Simulation summary

* film of Ti<sub>2</sub>Ga on α-Ga<sub>2</sub>O<sub>3</sub> (0001): r²SCAN interface energy -1.78 J/m²
* CuV5O12 (space group C2): r2SCAN+U average Bader volume of Cu 10.4 Å³, average Bader volume of V 7.6 Å³, average Bader volume of O 15.5 Å³
* Sr2Cd2SiGe (space group P4mm): MACE-MPA-0 (machine-learned potential) ΔE<sub>f</sub> -0.38 eV atom⁻¹
* C<sub>14</sub>H<sub>14</sub>CuN<sub>4</sub>O<sub>6</sub> (space group P-1, no. 2): HSE06 size of the largest magnetic moment inside any copper atomic sphere 0.78 μ_B
* LaPd4Ag2 (space group I4/mmm): r²SCAN DOS within ~0.2 eV of E<sub>F</sub> 0.397 states/eV per atom
* cubic perovskite HgCsF<sub>3</sub>: r²SCAN Cs root mean square displacement (1D RMSD) at 0 K 0.048 angstrom, Hg root mean square displacement (1D RMSD) at 0 K 0.034 angstrom, F root mean square displacement (1D RMSD) at 0 K 0.086 angstrom
* Sr3Pt4Sb4 (space group Immm): r2SCAN+rVV10 ħω_p 3.53 eV, RMS Fermi velocity 4.94 ×10⁵ m/s, resistivity–mean free path product (ρλ) 21.0 ×10⁻¹⁶ Ω m², min. plasma freq. 2.85 eV, Drude plasma energy (maximum over directions) 4.11 eV, ρ × λ (best axis) 16.9 ×10⁻¹⁶ Ω m²
* Ni<sub>2</sub>CoPtSi<sub>8</sub> (space group R-3m, no. 166), P = 6 GPa: HSE06 volume 13.0 Å^3/atom
* Re<sub>2</sub>VTi (space group Fm-3m, no. 225): r²SCAN middle principal plasma frequency normalised by the highest 1, solar absorption efficiency of a flat surface 38 %, luminous transmittance in daylight (10 nm film) 18 %, LSPR quality factor −ε′/ε″ (λ = 633 nm) 0.00, optical reflectivity at a wavelength of 633 nm 54 %, polarization-dependent reflectance difference (633 nm) 0 points
* Ga<sub>5</sub>InFe<sub>2</sub>Lu<sub>8</sub> (space group I4/mmm, no. 139): HSE06 DOS within ~0.4 eV of E<sub>F</sub> 0.289 states/eV per atom
* wurtzite MgTe, uniaxial strain ε = -1% along [11-20]: BLYP volume 36.1 Å^3/atom [lab value: unstrained MgTe (P63mc): volume 32.42 Å³/atom (diffraction)]
* B<sub>0.7</sub>Si<sub>0.3</sub>ON<sub>0.43</sub> gate dielectric on Si: r2SCAN with hybrid band edges (remark: a learned potential made the glass; this method failed its lab check) conduction band offset (B0.7Si0.3ON0.43 relative to Si) 3.268 eV, valence band offset (Si relative to B0.7Si0.3ON0.43) 3.485 eV